First-principles data

Within r2SCAN, harmonic, at constant volume, PrNiSbO6 (P312) (element: Ni) is found to have a harmonic heat capacity C_V at 298 K (r2SCAN) of 163.8 J/(mol K).
Within r2SCAN, SrYPt4Si4 (P4mm) is found to have an E_hull of 15 meV/atom, an atomization energy per atom of 5.80 eV atom⁻¹, an electronic DOS g(E_F) of 0.41 per eV per atom, a γ_band of 9.7 mJ/(mol K²), a mass density of 10.01 g/cc and a SOC-corrected formation energy of -1.059 eV atom⁻¹.
Hf5Te4 (#87) was studied in r2SCAN, where its vibrational entropy at 50 K equals 51.3 J/(mol K), its vibrational entropy at 100 K equals 147.6 J/(mol K), its vibrational entropy at 200 K equals 282.6 J/(mol K), its vibrational entropy at 298 K equals 368.1 J/(mol K), its vibrational entropy at 600 K equals 522.0 J/(mol K) and its vibrational entropy at 1000 K equals 636.3 J/(mol K).
Within r2SCAN+rVV10, amorphous Si oxynitride with 85% N (remark: a learned potential made the glass) is found to have a S_vib(300 K) of 1.21 k_B per atom and a zero-point energy of 111 meV/atom.
TiMg (#129) was studied in r2SCAN, where its E_hull equals 28 meV/atom, its atomization energy per atom equals 3.17 eV atom⁻¹, its electronic DOS g(E_F) equals 0.51 per eV per atom, its γ_band equals 2.38 mJ/(mol K²) and its mass density equals 3.08 g/cc.
Mo3V (#225) was studied in r2SCAN, where its orientation-averaged linear thermal expansion coefficient α_L(300 K) equals 5.108 ×10⁻⁶ K⁻¹, its thermodynamic Grüneisen parameter γ_th at room temperature equals 1.545, its isobaric heat capacity at room temperature equals 93.16 J/(mol K) and its S(298.15 K) equals 105.80 J/(mol K).
Rh6NiAl5 (Cmmm) was studied in PBEsol+DMFT, where its γ_el equals 22.28 mJ/(mol K²).
Within PBEsol+DMFT, GaFeVC (#164) is found to have a γ_el of 26.992 mJ/(mol K²).
Within r2SCAN+rVV10, SrLa3Te4 (Cmmm) is found to have an E_hull of 26 meV/atom, an atomization energy per atom of 4.95 eV atom⁻¹, an electronic DOS g(E_F) of 0.56 per eV per atom, a γ_band of 10.48 mJ/(mol K²), a mass density of 6.14 g/cc and a SOC-corrected formation energy of -1.858 eV atom⁻¹.
Within r2SCAN, In5PdTi4 (#123) is found to have an E_hull of 22 meV/atom, an atomization energy per atom of 3.80 eV atom⁻¹, an electronic DOS g(E_F) of 0.54 per eV per atom, a γ_band of 12.8 mJ/(mol K²) and a mass density of 7.68 g/cc.
Within r2SCAN, Pd8Al (I4/mmm) is found to have an E_hull of 7 meV/atom, an atomization energy per atom of 4.35 eV atom⁻¹, an electronic DOS g(E_F) of 1.16 per eV per atom, a γ_band of 24.66 mJ/(mol K²) and a mass density of 11.02 g/cc.
W3MoNb12 (#139) (under biaxial strain of +1% in the (001) plane) was studied in PBEsol+DMFT, where its γ_el equals 45.84 mJ/(mol K²).
Within r2SCAN, AlNi12V3 (#123) is found to have an E_hull of 35 meV/atom, an atomization energy per atom of 4.84 eV atom⁻¹, an electronic DOS g(E_F) of 0.75 per eV per atom, a γ_band of 28.3 mJ/(mol K²) and a mass density of 8.40 g/cc.
amorphous Zn56Sn34W10 oxide was studied in r2SCAN+rVV10 (remark: a learned potential made the glass), where its S_vib(300 K) equals 2.62 k_B per atom and its zero-point energy equals 64.5 meV/atom.
B2 RhY was studied in r2SCAN, harmonic, at constant volume, where its harmonic heat capacity C_V at 298 K (r2SCAN) equals 48.2 J/(mol K).
In8Ag (#139) was studied in r2SCAN, where its atomization energy per atom equals 2.43 eV atom⁻¹, its electronic DOS g(E_F) equals 0.43 per eV per atom, its γ_band equals 9.18 mJ/(mol K²) and its mass density equals 7.60 g/cc.
Cu2AuGeTe4 (I-42m) was studied in r2SCAN+rVV10, where its E_hull equals 27 meV/atom, its atomization energy per atom equals 3.35 eV atom⁻¹, its electronic DOS g(E_F) equals 0.44 per eV per atom, its γ_band equals 8.24 mJ/(mol K²), its mass density equals 6.98 g/cc and its SOC-corrected formation energy equals -0.071 eV atom⁻¹.
Within PBEsol+DMFT, NbHfPb2O6 (#123) is found to have a γ_el of 14.98 mJ/(mol K²).
Within r2SCAN, Pd9MnZr2 (#123) is found to have an E_hull of 0.0 meV/atom, an atomization energy per atom of 5.00 eV atom⁻¹, an electronic DOS g(E_F) of 0.27 per eV per atom, a γ_band of 7.7 mJ/(mol K²) and a mass density of 10.57 g/cc.
Au3CoLa4 (#123) was studied in r2SCAN, where its E_hull equals 85 meV/atom, its atomization energy per atom equals 4.45 eV atom⁻¹, its electronic DOS g(E_F) equals 0.83 per eV per atom, its γ_band equals 15.68 mJ/(mol K²), its mass density equals 9.66 g/cc and its SOC-corrected formation energy equals -0.621 eV atom⁻¹.
V2Nb2CN3 (#65) was studied in PBEsol+DMFT, where its γ_el equals 14.192 mJ/(mol K²).
Ni9Zr2Sc (#123) was studied in r2SCAN, where its E_hull equals 26 meV/atom, its atomization energy per atom equals 5.18 eV atom⁻¹, its electronic DOS g(E_F) equals 0.35 per eV per atom, its γ_band equals 9.8 mJ/(mol K²) and its mass density equals 8.27 g/cc.
Within PBEsol+DMFT, V2HfC2 (#71) is found to have a γ_el of 4.315 mJ/(mol K²).
Within r2SCAN, Pt2CoSc3 (#65) is found to have an E_hull of 2 meV/atom, an atomization energy per atom of 5.70 eV atom⁻¹, an electronic DOS g(E_F) of 0.42 per eV per atom, a γ_band of 5.88 mJ/(mol K²), a mass density of 9.45 g/cc and a SOC-corrected formation energy of -0.995 eV atom⁻¹.
Within r2SCAN+rVV10, PaY3Cs4S8 (#166) is found to have an E_hull of 19 meV/atom, an atomization energy per atom of 5.03 eV atom⁻¹, an electronic DOS g(E_F) of 0.45 per eV per atom, a γ_band of 17.0 mJ/(mol K²), a mass density of 4.64 g/cc and a SOC-corrected formation energy of -2.054 eV atom⁻¹.
AuCu3-type In3U was studied in r2SCAN, where its E_hull equals 0.0 meV/atom, its atomization energy per atom equals 3.47 eV atom⁻¹, its electronic DOS g(E_F) equals 0.46 per eV per atom, its γ_band equals 4.32 mJ/(mol K²), its mass density equals 9.74 g/cc and its SOC-corrected formation energy equals -0.303 eV atom⁻¹. Experimentally, it has a Sommerfeld coefficient of 50 mJ/(mol K²) (AuCu3 type, compacted powder, not corrected for antiferromagnetic contribution, low-temperature specific heat) and a formation enthalpy of -63.7 kJ/mol (AuCu3 type, 298 K, dynamic differential calorimetry).
Within r2SCAN+rVV10, Mn3Se2S4 (#156) is found to have an E_hull of 7 meV/atom, an atomization energy per atom of 3.88 eV atom⁻¹, an electronic DOS g(E_F) of 0.16 per eV per atom, a γ_band of 3.51 mJ/(mol K²) and a mass density of 4.34 g/cc.
SnZn2Rh4Hf (#123) was studied in r2SCAN, where its E_hull equals 0.0 meV/atom, its atomization energy per atom equals 5.03 eV atom⁻¹, its electronic DOS g(E_F) equals 0.19 per eV per atom, its γ_band equals 3.68 mJ/(mol K²), its mass density equals 11.62 g/cc and its SOC-corrected formation energy equals -0.734 eV atom⁻¹.
rhombohedral NiLaO3 was studied in r2SCAN+U, where its E_hull equals 0.0 meV/atom, its electronic DOS g(E_F) equals 0.13 per eV per atom, its γ_band equals 1.55 mJ/(mol K²) and its mass density equals 7.17 g/cc. In experiments on NiLaO3 (R-3c), the Sommerfeld coefficient is 11.7 mJ/(mol K²) (on a single crystal) and the density is 7.212 g/cm³ (perovskite, from unit-cell volume).
NiSr2O3Cl (100) (#129) (thickness t = 9.5 Å) was studied in PBEsol+DMFT, where its γ_el equals 15.498 mJ/(mol K²).
Al2MnGe (#63) (under biaxial strain of +3% in the (010) plane) was studied in PBEsol+DMFT, where its γ_el equals 5.892 mJ/(mol K²).
Within r2SCAN+rVV10, a-Si37.2Mg5.6O11.4N45.7 (remark: a learned potential made the glass) is found to have a S_vib(300 K) of 1.34 k_B per atom and a zero-point energy of 107 meV/atom.